Calculated properties

formula, space group, system, functional, remark, volume [Å³ per atom], lab value
Al1 In2 Pd2, "P-3m1, #164", -, r2SCAN, -, 18, -
Ba1 Ge3 Ir1, "I4mm, #107", -, vdW-DF-C09, -, 21, -
Lu1 Ni1 Si1, "P6_3/mmc, #194", -, r2SCAN, -, 16, -
ordered Zr0.5Ti0.5WC2, "C2/m, #12", +1.6% biaxial strain in the (001) plane, r2SCAN, -, 11, -
rock-salt caesium hydride, "Fm-3m, #225", -, rVV10, -, 31, volume 32.40 Å³/atom (diffraction)
Au1 O2 Sb1, "R-3m, #166", -2% biaxial strain in the (0001) plane, SCAN, -, 17, -
Cd2 S1 Se3 Te2 Zn4, "Cm, #8", -, PET-MAD-S 1.6 (machine-learned potential), -, 26, -
Co1 Mg1 Sn1, "P4/nmm, #129", -, r2SCAN, doubtful, 18, -
C2 Mg1 Sn1 Zr4, "P-6m2, #187", -, r2SCAN, -, 19, -
Cs1 F6 K2 Pd1, "P2_1/c, #14", -, r2SCAN, -, 19, -
barium selenate, "Pnma, #62", -, r2SCAN, -, 16, "volume 15.63 Å³/atom (293 K, diffraction)"
Ba1 Nb1 O6 Sr1 Y1, "I-4, #82", -, HSE06, -, 14, -
Ba4 Mo3 O10, "I4/mmm, #139", -, r2SCAN+U, -, 15, -
MgVRh4Ga2, P4/mmm, -, r2SCAN, -, 14, -
WAl5, R32, -, r2SCAN, -, 15, -
Cu1 O6 Rh2, "Pmn2_1, #31", -, r2SCAN, -, 10, -
Nb5 W4, "I4/mmm, #139", -0.5% biaxial strain in the (001) plane, OFR2, -, 17, -
C1 Cl7 Tc1, "P-1, #2", -, r2SCAN+rVV10, -, 23, -
Ni1 Rh1 Ta6, "Pm-3, #200", -, r2SCAN, -, 17, -
AgCuPuS3, P-1, -, r2SCAN, -, 24, -
Al1 B2 N3, "P6_3mc, #186", -0.5% biaxial strain in the (0001) plane, PBEsol, -, 7, -
CoNi4H, R-3m, -, r2SCAN, -, 9, -
Ag2 As1 Cl6 K1, "R3, #146", -, r2SCAN+rVV10, -, 26, -
ordered Mg0.5Cd0.25Zn0.25O, "R-3m, #166", at 15 GPa, PBEsol, -, 10, -
matlockite-type bismuth(III) oxybromide, -, -, revPBE+D3, -, 21, volume 20.64 Å³/atom (diffraction)
L21 MnCo2Al, -, -, TM, -, 11, -
Ag1 Cs1 Mg1 Te2, "I-4m2, #119", -1.5% uniaxial strain along [100], PBEsol+D3(BJ)-ATM, -, 30, -
ordered PbS0.5Se0.5, "I4_1/amd, #141", -, B3PW91, -, 28, -
SrCd11Zn4S16, I-42m, -, r2SCANh, -, 24, -
Mg2FeIrO6, R3, -, r2SCAN+U, -, 10, -
PNO, I212121, -0.8% uniaxial strain along [100], PET-OMat-S (machine-learned potential), -, 13, -
As1 Au1 I6 Na2, "R3, #146", -, r2SCAN+rVV10, -, 35, -